{"formula": "LiZn2Ga5P8H4", "sg": "I-4m2", "xc": "r2SCANh", "theoretical band gap [eV]": 2.17}
{"formula": "GaB3Sb2As2", "sg": "Cm", "xc": "r2SCAN0", "remark": "doubtful", "theoretical band gap [eV]": 1.12}
{"formula": "GeMg2Se4", "sg": "No. 227", "case": "+1.5% (001) biaxial strain", "xc": "r2SCAN meta-GGA", "theoretical band gap [eV]": 0.00, "lab value": "unstrained GeMg2Se4 (orthorhombic, Pnma): band gap = 2.02 eV (single crystal)"}
{"formula": "Ag2F8SnSr", "sg": "No. 10", "xc": "HSE06 hybrid DFT", "theoretical band gap [eV]": 3.28}
{"formula": "Cu2GeHgS2SeTe", "sg": "No. 8", "xc": "HISS+SOC", "theoretical band gap [eV]": 1.01}
{"formula": "As2AuF12", "sg": "No. 2", "xc": "HSE06 hybrid DFT", "theoretical band gap [eV]": 3.19}
{"formula": "Si", "sg": "P21/m", "xc": "HSE06 hybrid DFT", "theoretical band gap [eV]": 0.80, "lab value": "Si (diamond cubic, Fd-3m): band gap = 1.1 eV"}
{"formula": "EuKTe3Zn", "sg": "No. 63", "xc": "HSE06 hybrid DFT", "theoretical band gap [eV]": 0.00}
{"formula": "Cd3HgS4", "sg": "Cmmm", "xc": "AK13", "theoretical band gap [eV]": 0.57}
{"formula": "CsV2MoO8", "sg": "P-1", "xc": "HSE06 hybrid DFT", "theoretical band gap [eV]": 1.31}
{"formula": "CdHf2Mg2O8Zn", "sg": "No. 44", "case": "cell parameters taken from Mg2ZnCdPt2O8", "xc": "optB86b-vdW", "theoretical band gap [eV]": 3.29}
{"formula": "Cu3PSe4", "sg": "No. 31", "case": "-3% (001) biaxial strain", "xc": "HSE06 hybrid DFT", "theoretical band gap [eV]": 1.19, "lab value": "unstrained Cu3PSe4 (Pmn21): band gap = 1.35 eV (optical band gap)"}